| Compound | Symmetry | Case | observed | Theory | Remark | Result |
|---|---|---|---|---|---|---|
| HgI2-type zinc dichloride | - | - | ZnCl2 (low-pressure phase): bulk modulus 15.1 GPa | r2SCAN+rVV10 | - | ∂Eg/∂p -5.5 meV/GPa; calculated derivative of the band gap with respect to ln V 0.11 eV; calculated direct band gap deformation potential ∂Eg,dir/∂ln V 0.11 eV; bulk modulus under hydrostatic loading 19.0 GPa |
| rhombohedral Rh4ZnGa3 intermetallic | R-3m, rhombohedral | - | - | r²SCAN | - | rigidity modulus 94.7 GPa; modulus of elasticity 247 GPa; Poisson's coefficient ν 0.30; mass per unit volume 10.6 g/cc; bulk modulus under hydrostatic loading 211 GPa; elastic anisotropy (universal index) 0.02 |
| monoclinic V3(P2S6)2(101) surface | C2, monoclinic | top layer a half-occupied layer of S, then 2 P, a half-occupied layer of S and V3S8 | - | r2SCAN+rVV10 | - | E_vac − EF 5.65 eV |
| orthorhombic Ca3Zn3In8 intermetallic | Immm, orthorhombic | - | - | r²SCAN | - | ρ × λ (worst axis) 21.6 ×10⁻¹⁶ Ω m² |
| orthorhombic BaCaMgTe3 (barium calcium magnesium telluride) | Cmcm, orthorhombic | ε_biax = -1.5% in the (100) plane | - | HSE06 | - | calculated electronic band gap 2.15 eV |
| TiNi8Ga3 | Pmma | - | - | r²SCAN | - | volume per atom 11.5 Å^3/atom |
| triclinic C6H18Cl3InO3S3 | P-1, triclinic | - | - | r2SCAN+rVV10 | - | energy separation between the two highest valence bands 0.00 eV |
| zinc-blende magnesium selenide | - | - | band gap 4.05 eV (zinc blende, 300 K) | HSEsol | - | calculated electronic band gap 3.52 eV |
| cubic scandium trifluoride | - | - | highest zone-centre phonon 520 cm⁻¹ (powder, infrared absorption band) | PBEsol | without LO-TO splitting | maximum zone-center phonon frequency (no LO-TO splitting) 456 1/cm |
| orthorhombic SrEuGeSe4 | Ama2, orthorhombic | - | - | r2SCAN+rVV10 | - | energy above hull (E_hull) 19 meV/atom; cohesive energy 4.23 eV/atom; mass per unit volume 5.29 g/cc |
| Ba3PtGa3 | C2/m | - | - | r²SCAN | - | nearest-neighbour bond length d(Pt–Ga) 2.56 Å; nearest-neighbour Ga–Ga distance 2.78 Å; nearest-neighbour bond length d(Ba–Ga) 3.34 Å |
| CrAs3 | Im-3 | - | - | r²SCAN | - | density of electronic states at εF 0.12 per eV per atom |
| non-crystalline Al0.65Ti0.19Sr0.16O1.52 | - | - | - | r2SCAN+rVV10 | a learned potential made the glass | specific heat capacity in the harmonic approximation at 100 K 0.234 kJ/(kg K); specific heat capacity in the harmonic approximation at 150 K 0.375 kJ/(kg K); specific heat capacity in the harmonic approximation at 200 K 0.493 kJ/(kg K); specific heat capacity in the harmonic approximation at 250 K 0.588 kJ/(kg K); specific heat capacity in the harmonic approximation at 300 K 0.663 kJ/(kg K); specific heat capacity in the harmonic approximation at 400 K 0.764 kJ/(kg K) |
| orthorhombic strontium metaniobate (SrNb2O6) | Amm2, orthorhombic | - | SrNb2O6 (P21/c): band gap 4.18 eV (powder, UV-vis diffuse reflectance absorption edge) | HSE06 | - | calculated direct band gap 3.96 eV |
| trigonal K3TlMn2Br8 (potassium thallium manganese bromide) | P-3m1, trigonal | - | - | r2SCAN+U+rVV10 shifted to the HSE06 gap | - | RI (long-wavelength limit) 1.75; optical dielectric constant 3.07; optical constant n at 589 nm 1.80; long-wavelength birefringence 0.056; birefringence (λ = 589 nm) 0.060; νd 23 |
| tetragonal oxygen (O) | I4/mmm, tetragonal | at a pressure of 4 GPa | - | r2SCAN+D3(BJ) | doubtful | average nearest-neighbor distance 1.218 Å; shortest O–X distance (X in the first shell) 1.218 Å; longest O–X distance (X = first-shell neighbor) 1.218 Å |
| rhombohedral Na3Pt10Si5 (sodium platinum silicide) | R32, rhombohedral | - | - | r²SCAN | - | rigidity modulus 33.8 GPa; modulus of elasticity 94.3 GPa; Poisson's coefficient ν 0.39; mass per unit volume 11.8 g/cc; bulk modulus under hydrostatic loading 141 GPa; elastic anisotropy (universal index) 3.6 |
| monoclinic ordered K0.5Na1.5S2O5 | Pm, monoclinic | - | - | PBEsol | - | orientationally averaged electronic relative permittivity εr,∞ 2.437; directionally averaged long-wavelength refractive index 1.561 |
| Ba5Pd2Au5 | C2/m | - | - | r²SCAN | - | plasma energy 2.51 eV; √⟨v_F²⟩ 3.74 ×10⁵ m/s; ρλ 33.1 ×10⁻¹⁶ Ω m²; minimum plasma energy ħω_p 2.28 eV; maximum Drude plasma frequency 2.74 eV; resistivity scaling figure of merit ρλ for the best axis 29.1 ×10⁻¹⁶ Ω m² |
| 1T-SnSe2 | P-3m1 | +3% shear strain between [11-20] and [1-100] | - | optB88-vdW | - | energy difference ΔE with respect to the unstrained lattice 2.604 meV/atom; shear stress τ 1.017 GPa |
| tetragonal La3YSn12 intermetallic | P4/mmm, tetragonal | - | - | r²SCAN | - | density of states at the Fermi level with spin-orbit coupling 0.66 per eV per atom |
| triclinic ordered Ta0.5Nb0.5W2 | P-1, triclinic | - | - | r²SCAN | - | DOS near EF (about ±0.4 eV) 0.454 states/eV per atom; modulus of rigidity (Hill average) 124.4 GPa; Hill Young's modulus EH 323.9 GPa; excess enthalpy over a mechanical mixture of Cmcm TaW2 and Cmcm NbW2 0.354 meV/atom; Poisson's ratio (Voigt–Reuss–Hill average) 0.302; speed of sound (longitudinal, polycrystalline) 5.092 km s⁻¹ |
| non-crystalline O-La-Al (20 at.% La and 20 at.% Al, balance O) | - | N interstitial (N_i), site-averaged | - | HSE06 | this method missed its lab check; a learned potential made the glass | unrelaxed charge transition level from E_VBM, 0 → +1 in the 0 geometry 0.51 eV; vertical transition level (0 → +1), depth below the conduction band minimum 4.76 eV; unrelaxed charge transition level from E_VBM, 0 → -1 in the 0 geometry 4.50 eV; vertical transition level (0 → -1), depth below the conduction band minimum 0.76 eV; unrelaxed charge transition level from E_VBM, -1 → 0 in the -1 geometry 0.76 eV; vertical transition level (-1 → 0), depth below the conduction band minimum 4.51 eV |
| tetragonal La2Ni4Ge3As | P4mm, tetragonal | - | - | r²SCAN | - | volume per atom 17.3 Å^3/atom |